## Fd-3m ZnGa2O4(100) on Fm-3m MgSe(100)
r²SCAN+rVV10 results
closest atomic contact across the interface: 1.92 Å

## Tl3Bi3PaS8 (R-3m)
r²SCAN+rVV10 results
maximum local spin magnetic moment μ_spin within a sphere: 0.85 μB

## MnRhZnGa (F-43m)
DFT (r2SCAN) results
relative change in magnetic moment per unit volumetric strain, (dM/M)/(dV/V): 0.56
bulk modulus of elasticity: 149 GPa

## beta-Ga2O3 (C2/m), Al on Ga's site next to S on O's site
hybrid DFT (HSE06) results
remark: the host may rearrange around Al_Ga–S_O(+4); S_O(+4) may not be converged; the host may rearrange around S_O(+4)
binding energy of the complex for Al_Ga^0 + S_O^4+ -> (Al_Ga–S_O)^4+ (positive = bound): 0.02 eV

## Zr0.46Sc0.22Hf0.18Al0.14O1.82 glass
DFT (r2SCAN) results
remark: a learned potential made the glass
zero-frequency dielectric constant: 19.882

## CuNiI4 (C2)
r²SCAN+U+rVV10 results
saturation magnetisation μ_0M_s: 0.072 T
P(EF): 59 %

## K2Zn13S14 (P-4m2)
DFT (r2SCAN) results
formation energy: -0.99 eV/atom

## metascolecite (CaAl2Si3O10·2H2O)
DFT (r2SCAN) results
incompressibility: 55 GPa

## 6H SiC(0001)B with a rhombohedral RbHoO2(0001) overlayer
r²SCAN+rVV10 results
interfacial work of separation: 0.582 J/m2
closest atomic contact across the interface: 3.08 Å
interface dipole Δ: -3.03 eV

## CuNi3O4 (Cmmm), at 300 K
r²SCAN+U results
cubic anharmonicity of the forces at classical thermal amplitudes as a percentage of the harmonic term: 18
percent of heat-carrying phonon scattering due to four-phonon processes: 13
percentage of lattice thermal conductivity from wave-like tunnelling: 3

## tetragonal CdZnTe2(100) [zincblende (110)] grown on cubic GaP(110)
r²SCAN+rVV10 with HSE06 band edges results
valence band lineup (film measured from the substrate): 0.15 eV
conduction band lineup (film measured from the substrate): -0.54 eV

## Pnma Co2Si(100) on P63/mmc Ru(10-11), fit 2
r²SCAN+rVV10 results
interfacial work of separation: 4.92 J/m2
closest atomic contact across the interface: 2.20 Å
contact potential Vc: -0.997 eV

## C16H11N3 (P-1)
r²SCAN+rVV10 results
energy above the ground-state hull: 249 meV per atom
cohesive energy per atom: 5.37 eV/atom
density ρ: 1.37 g cm⁻³

## Li2(OH)At (Pnma)
DFT (r2SCAN) results
electron band mass: 0.35 mₑ

## Ta2Rh5Al (Pbam)
DFT (r2SCAN) results
Ta-5d N(EF) per eV per Ta atom: 0.16
Rh-4d N(EF) per eV per Rh atom: 0.095
Al-3p N(EF) per eV per Al atom: 0.077

## C5H7N5O6 (P-1)
r²SCAN+rVV10 results
cell volume per atom: 8.7 Å³/atom
experiment: volume = 9.41 Å³/atom (294 K, diffraction)

## MgPbSn4Se6 (P2/m)
DFT (r2SCAN) results
formation energy: -0.60 eV/atom

## MnNi6Sn (P-6m2)
DFT (r2SCAN) results
optical dielectric constant (real part, 633 nm): -11
dielectric loss factor ε″ at 633 nm wavelength: 23

## Sc2(CN2)3 (C2/m), holes
HSE06 + spin-orbit coupling results
Seebeck coefficient α for a doping density of 1e+18/cm³ at 300 K: 590 μV/K
Seebeck coefficient α for a doping density of 1e+19/cm³ at 300 K: 392 μV/K
Seebeck coefficient α for a doping density of 1e+20/cm³ at 300 K: 201 μV/K
Seebeck coefficient α for a doping density of 1e+21/cm³ at 300 K: 48 μV/K

## Ge/GaAs0.6875Sb0.3125 on In0.3125Al0.25Ga0.4375As(110)
HSE06 + spin-orbit coupling results
valence band lineup (first layer measured from the second layer): 0.344 eV
calculated energy gap of the first layer: 0.201 eV
calculated energy gap of the second layer: 0.816 eV

## ordered In1.5Ga0.5O3(21-31) surface (R-3)
r²SCAN+rVV10 results
remark: may be polar
specific surface energy: 1.46 J/m2

## Na2Ca2Ta3O10 (I4/mmm)
DFT (r2SCAN) results
incompressibility: 132 GPa

## Mg3ZnAl(001) surface (C2/m), 8.3 Å slab
hybrid DFT (HSE06) results
remark: doubtful: it includes the strain energy of another functional's geometry
specific surface energy: 0.81 J/m2

## Zn3STe2 (P3m1)
DFT (LDA) results
remark: doubtful: the gap is so narrow that the bands may be crossed or inverted
calculated energy gap: 0.13 eV